{"compound": "ZnSc2In", "space_group": "#47", "method": "MS-B86bl", "DOS within ~0.2 eV of E_F [states/eV per atom]": 0.697, "average Fermi velocity [10⁵ m/s]": 3.139}
{"compound": "Lu4CuIn3", "space_group": "#123", "system": "+1.6% biaxial strain parallel to (001)", "method": "DFT-r2SCAN", "remark": "doubtful", "DOS within ~0.2 eV of E_F [states/eV per atom]": 0.594, "elastic strain energy [meV atom⁻¹]": 2.753}
{"compound": "YPdAs2", "space_group": "P4/nmm", "system": "(100) surface, 12.0 Å film", "method": "DFT-HSE06", "DOS within ~0.2 eV of E_F [states/eV per atom]": 0.366}
{"compound": "Pt", "space_group": "R-3m", "system": "+1% biaxial strain in the (0001) plane", "method": "TM", "DOS within ~0.2 eV of E_F [states/eV per atom]": 1.887, "average Fermi velocity [10⁵ m/s]": 3.306, "elastic strain energy [meV atom⁻¹]": 4.165, "mean in-plane normal stress in the tension-positive convention [GPa]": 3.563}
{"compound": "VNi", "space_group": "Pm-3m", "method": "MS-B86bl", "DOS within ~0.2 eV of E_F [states/eV per atom]": 1.237, "average Fermi velocity [10⁵ m/s]": 2.948, "spin polarization ratio near the Fermi energy [%]": 10.18, "largest local magnetic moment (spin contribution) [μB]": 1.514}
{"compound": "Ni2SnTe2", "system": "freestanding sheet, bilayer, 180° twist, Te on top of Ni", "method": "rev-vdW-DF2", "DOS within ~0.2 eV of E_F [states/eV per atom]": 0.574}
{"compound": "Mg2RuGa3", "space_group": "#166", "system": "-3% biaxial strain parallel to (0001)", "method": "DFT-r2SCAN", "DOS within ~0.2 eV of E_F [states/eV per atom]": 0.336, "elastic strain energy [meV atom⁻¹]": 18.78, "mean in-plane normal stress in the tension-positive convention [GPa]": -6.526}
{"compound": "CaF2-type NiSi2", "system": "+0.75% biaxial strain parallel to (110)", "method": "DFT (LDA)", "DOS within ~0.2 eV of E_F [states/eV per atom]": 0.298, "average Fermi velocity [10⁵ m/s]": 6.723, "elastic strain energy [meV atom⁻¹]": 1.153, "mean in-plane normal stress in the tension-positive convention [GPa]": 1.886}
{"compound": "Nb3Ru2Mo2", "space_group": "#166", "method": "HISS", "DOS within ~0.2 eV of E_F [states/eV per atom]": 0.547}
{"compound": "TiCrC2", "space_group": "R3m", "method": "WC", "DOS within ~0.2 eV of E_F [states/eV per atom]": 0.083}
{"compound": "B19 TiPt", "system": "+2% biaxial strain parallel to (100)", "method": "DFT-r2SCAN", "DOS within ~0.2 eV of E_F [states/eV per atom]": 0.924, "average Fermi velocity [10⁵ m/s]": 3.169, "elastic strain energy [meV atom⁻¹]": 11.88, "mean in-plane normal stress in the tension-positive convention [GPa]": 5.930}
{"compound": "Cu3In", "space_group": "Pm-3m", "method": "OFR2", "DOS within ~0.2 eV of E_F [states/eV per atom]": 0.286, "average Fermi velocity [10⁵ m/s]": 11.55}
{"compound": "Be5Hf", "space_group": "#191", "method": "DFT-PBEsol", "DOS within ~0.2 eV of E_F [states/eV per atom]": 0.251, "polycrystalline shear modulus in the Voigt-Reuss-Hill approximation [GPa]": 122.4, "aggregate Young's modulus Y (VRH) [GPa]": 282.0, "c11 [GPa]": 268.6, "c12 [GPa]": 87.43, "c13 [GPa]": 54.39}
{"compound": "Ti2WPt", "space_group": "#225", "system": "fixed Ti2WCu cell", "method": "r2SCAN+rVV10", "DOS within ~0.2 eV of E_F [states/eV per atom]": 0.241}
{"compound": "SrMgPd2Zn2", "space_group": "P-3m1", "method": "DFT (LDA)", "DOS within ~0.2 eV of E_F [states/eV per atom]": 0.416}
{"compound": "rock-salt CoO", "system": "(110) plane strained biaxially by +1.6%, remaining dimensions unchanged", "method": "LAK", "remark": "not the ground state", "DOS within ~0.2 eV of E_F [states/eV per atom]": 1.813, "average Fermi velocity [10⁵ m/s]": 0.854, "spin polarization ratio near the Fermi energy [%]": -100, "largest local magnetic moment (spin contribution) [μB]": 2.706, "measured": "unstrained CoO (Fm-3m): ordered moment 3.864 μB (for Co, 100 K, neutron powder diffraction)"}
{"compound": "TaBAsO", "space_group": "P4/nmm", "method": "DFT-PBEsol", "DOS within ~0.2 eV of E_F [states/eV per atom]": 0.465}
{"compound": "Mg5Au", "space_group": "#123", "system": "fixed Mg5Ni cell", "method": "WC", "DOS within ~0.2 eV of E_F [states/eV per atom]": 0.374}
{"compound": "TaTiVN3", "space_group": "#174", "method": "BEEF-vdW", "DOS within ~0.2 eV of E_F [states/eV per atom]": 0.268}
{"compound": "CeAsSb", "space_group": "#129", "method": "DFT-r2SCAN", "remark": "doubtful", "DOS within ~0.2 eV of E_F [states/eV per atom]": 0.586}
{"compound": "Ir4Rh", "space_group": "#87", "system": "(110) surface plane, d_slab = 8.5 Å", "method": "r2SCAN+SOC", "DOS within ~0.2 eV of E_F [states/eV per atom]": 1.258}
{"compound": "FeNi4Zn3", "space_group": "#123", "system": "+2% biaxial strain parallel to (001)", "method": "BEEF-vdW", "DOS within ~0.2 eV of E_F [states/eV per atom]": 0.587, "spin polarization ratio near the Fermi energy [%]": -45.53, "largest local magnetic moment (spin contribution) [μB]": 2.834, "elastic strain energy [meV atom⁻¹]": 2.673, "mean in-plane normal stress in the tension-positive convention [GPa]": 1.855}
{"compound": "NbZn2Ga", "space_group": "#123", "method": "BEEF-vdW", "DOS within ~0.2 eV of E_F [states/eV per atom]": 0.226, "average Fermi velocity [10⁵ m/s]": 7.047, "polycrystalline shear modulus in the Voigt-Reuss-Hill approximation [GPa]": 77.53, "aggregate Young's modulus Y (VRH) [GPa]": 191.6, "c11 [GPa]": 213.9, "c12 [GPa]": 81.14}
{"compound": "ScZn2Ga", "space_group": "#123", "method": "DFT (LDA)", "DOS within ~0.2 eV of E_F [states/eV per atom]": 0.553, "average Fermi velocity [10⁵ m/s]": 5.792}